1. Sr2LiAs (space group R3m, rhombohedral): r2SCAN+rVV10 current spin polarization (I_maj − I_min)/(I_maj + I_min) 0.00 %, rms Fermi velocity 2.43 10⁵ m/s, smallest principal value of the plasma frequency tensor 0.21 eV, intraband plasma frequency maximised over crystal directions 0.47 eV
2. Ca2MgAsP (space group Cmc21): DFT-r2SCAN ε(0) 14.5
3. indium(I) selenide (space group P6_3/mmc, hexagonal): r2SCAN+rVV10 main component Vzz of the EFG tensor at In -3.17 ×10²¹ V/m², η of the EFG at In 0.00, magnitude of e²qQ/h at the In site 59.2 MHz, highest NQR transition frequency for In 9.86 MHz, main component Vzz of the EFG tensor at Se 2.21 ×10²¹ V/m², η of the EFG at Se 0.00
4. NiCo3Mn4 (space group I4/mmm, tetragonal): DFT-r2SCAN cell volume per atom 11.7 Å^3/atom
5. Ag5PdMg6 (space group P2/m, monoclinic): DFT-r2SCAN ε1 at 633 nm -11, absorptive part ε2 of the complex permittivity for 633 nm light 11
6. AlGa3N2Sb2 (space group Cmm2, orthorhombic): PET-OMAD-S (machine-learned potential) cell volume per atom 18.4 Å^3/atom
7. BiMgKI6 (space group P312, trigonal), (0001) in-plane biaxial strain of +1.5%: DFT-HSE06 cell volume per atom 45.7 Å^3/atom
8. AlGa2Mg3, (010)-oriented film, thickness ≈ 7 Å, indexed as {001} in the underlying tetragonal cell, Ag substituted for the outermost Mg: DFT-HSE06 electronic density of states near the Fermi level (within about 0.2 eV) 0.389 states/eV per atom
9. C10H8N6Se2Zn (space group Cmce, orthorhombic), S_{N}, Wyckoff site 8f, x = 0, y = 0.1, z = 0.86: DFT-HSE06 (remark: further charges may be stable) (1−/1+) thermodynamic transition level above the valence band edge 1.93 eV, (1−/1+) thermodynamic transition level below the conduction band edge 1.10 eV
10. manganese aluminum (space group Pm-3m, cubic), (110) in-plane biaxial strain of -1.6%: DFT-PBEsol lowest q = 0 optical phonon frequency ν_opt (minus sign if imaginary) 340.2 1/cm
11. Li2CdSnS4 (space group I-42m), -3% biaxial strain in the (001) plane: DFT-r2SCAN theoretical E_gap 2.45 eV; vs measured: unstrained Li2CdSnS4 (Pmn21): band gap = 3.26 eV (powder, diffuse reflectance)
12. TiAl3(001) [I4/mmm] on NiO(100) [Fm-3m]: r2SCAN+rVV10 d_min (film–substrate) 1.89 Å
13. Ca2InRuO6 (space group C2/m): r2SCAN with spin–orbit coupling magneto-crystalline anisotropy energy density K_MCA 0.098 MJ/m³, magnetocrystalline energy 0.075 meV per magnetic atom
14. MoVTa2 (space group P4/mmm, tetragonal): DFT-r2SCAN plasma frequency 4.81 eV, root mean square (RMS) electron velocity on the Fermi surface 3.82 ×10⁵ m/s, ρ0λ product 9.17 ×10⁻¹⁶ Ω m², lowest plasma frequency ωp 4.39 eV, ωp,max 5.01 eV, ρλ along the most favorable axis 8.38 ×10⁻¹⁶ Ω m²
15. SiGe (space group Imm2, orthorhombic): GFN1-xTB (tight binding) cell volume per atom 24.3 Å^3/atom
16. TaSbO4 (space group Pnna): DFT-HSE06 theoretical E_gap 4.18 eV; vs measured: TaSbO4 (phase not stated): band gap = 3.7 eV (powder)
17. Zn3Pd7 (space group C2/m, monoclinic): DFT-r2SCAN absorptive part of the interband relative permittivity at 0.5 eV 69, absorptive part of the interband relative permittivity at 0.75 eV 47, absorptive part of the interband relative permittivity at 1 eV 42, absorptive part of the interband relative permittivity at 1.25 eV 37, absorptive part of the interband relative permittivity at 1.5 eV 30, absorptive part of the interband relative permittivity at 2 eV 21
18. Sr3BO3P (space group P6_3/mmc, hexagonal), V_{O}: r2SCAN with HSE06 band edges number of unpaired electrons (q = +2) 0.00, number of unpaired electrons (q = +1) 1, number of unpaired electrons (q = 0) 0.00
19. Al2GaScO6 (space group Pna2_1, orthorhombic): DFT-r2SCAN theoretical lowest direct bandgap 4.93 eV
20. AlTi4C2As (space group P-6m2, hexagonal): DFT (LDA) electronic density of states near the Fermi level (within about 0.2 eV) 0.577 states/eV per atom
21. In2TeS4 (space group I4/m): DFT-PBEsol Hill-averaged shear modulus GH 14.64 GPa, Young's modulus E in the Hill approximation 35.44 GPa, stiffness matrix element C11 46.14 GPa, stiffness matrix element C12 -4.72 GPa, stiffness matrix element C13 7.53 GPa, stiffness matrix element C33 84.71 GPa
22. Pt9Cr2Sb (space group P4/mmm, tetragonal): DFT-r2SCAN main component Vzz of the EFG tensor at Sb 3.62 ×10²¹ V/m², η of the EFG at Sb 0.00
23. Cs2P3(001) [Fmmm] on 4H SiC(10-10): r2SCAN+rVV10 work of separation 0.51 J/m², d_min (film–substrate) 3.18 Å, interface dipole potential -3.19 eV
24. Au2Ca3Sb2 (space group C2/m, monoclinic): r2SCAN+rVV10 plasma frequency 3.54 eV, root mean square (RMS) electron velocity on the Fermi surface 6.32 ×10⁵ m/s, ρ0λ product 27.5 ×10⁻¹⁶ Ω m², lowest plasma frequency ωp 1.70 eV, ωp,max 4.92 eV, ρλ along the most favorable axis 15.2 ×10⁻¹⁶ Ω m²